formula, space group, system, experiment, functional, remark, formation energy [eV/atom]
hexagonal As2Cl2NbSb, P-6m2, -, -, PBE+D3(BJ), -, -0.24
triclinic Cl4NbO2W, P-1, -, -, r2SCAN+rVV10, -, -1.84
Na3Li2ReO6, C2/m, -, -, r²SCAN, -, -1.99
rhombohedral AgBiO2, R-3m, -, -, r²SCAN, -, -0.76
orthorhombic AuGa, Pnma, -, -, r²SCAN, -, -0.22
NdPbSb2, Pmmn, no spin, -, r2SCAN+rVV10, -, -0.71
BaSrAl4, F-43m, -, -, GGA-PBE, -, -0.23
tetragonal LuO4Rb, I-42d, -, -, r²SCAN, -, -1.96
NiBe8B, R3m, -, -, r²SCAN, -, 0.03
orthorhombic chromium(III) arsenite, Pnma, -, -, r²SCAN, -, -1.70
rhombohedral GaInNSb, R3m, -, -, GGA-PBEsol, -, 0.12
orthorhombic H2Na2Pt, Fdd2, -, -, r²SCAN, -, -0.30
Th2CH3, R-3m, -, -, r²SCAN, -, -0.52
orthorhombic B4MoU, Cmmm, -, -, r²SCAN, -, -0.58
tetragonal thorium diarsenide, -, -, -, r²SCAN, -, -1.21
cubic MoSiV, F-43m, -, -, GGA-PBE, doubtful: it includes the strain energy of another functional's geometry, 0.39
rhombohedral Au2HgIn2Sn, R3m, -, -, r²SCAN, -, -0.18
monoclinic CH3BF2, P21/m, -, -, r2SCAN+D4, -, -1.29
monoclinic Bi2Cl8Hg3Se2, C2/m, -, -, r²SCAN, -, -0.90
tetragonal Al2CsPd4Te2, I4/mmm, -, -, r2SCAN+rVV10, -, -0.81
cubic AlIrMgTi, F-43m, -, -, r²SCAN, -, -0.73
orthorhombic AlAuLu, Pnma, -, -, r²SCAN, -, -0.84
hexagonal nickel monosilicide, P-62m, -, NiSi (Pnma): formation enthalpy = -86.3 kJ/mol, r²SCAN, -, -0.33
tetragonal B2BeIrRu, I4mm, -, -, r2SCAN+rVV10, -, -0.37
Ti2WC2N, P63/mmc, -, -, r²SCAN, -, -1.02
monoclinic IKO4Si2, P21/m, -, -, r2SCAN+rVV10, -, -2.66
monoclinic O4ReTc, P2/c, -, -, r²SCAN, -, -1.67
Pt3Hg, P4/mmm, -, -, GGA-PBEsol, -, 0.03
Sr3Ga2P4, C2/c, -, -, r²SCAN, -, -1.05
SnCuO2, Cm, "sheet, 1 layer", -, PBE+rVV10L, doubtful: it includes the strain energy of another functional's geometry, -0.80
orthorhombic osmium tetrafluoride, Fdd2, -, -, r²SCAN, -, -1.77
BaTaO3, Pm-3m, -, -, GGA-PBEsol, -, -2.99